Formula; Symmetry; Case; Theory; Volume [Å³/atom]; expt.
LiFr2AsO4; #36; -; r²SCAN; 19.9; -
CaGeF6; Fm-3m; -; SevenNet-l3i5+D3(BJ) (machine-learned potential); 17.0; -
Tl3Ac2NpSe6 (thallium actinium neptunium selenide); #12; -; r2SCAN+rVV10; 32.6; -
Zr6BI12; #148; -; r2SCAN+rVV10; 32.6; volume 32.05 Å³/atom (diffraction)
ordered In0.25Ga0.75TeI; #1; -; rVV10; 36.7; -
CaS2C2O6Br6; #148; -; SevenNet-0+D3(BJ) (machine-learned potential); 20.3; -
intermetallic Ti5Mo3; #123; -0.75% uniaxial strain along [001]; PBEsol; 15.7; -
ZrCd3Ag8Ge4Te12Se4; #8; -; r2SCAN+rVV10; 30.4; -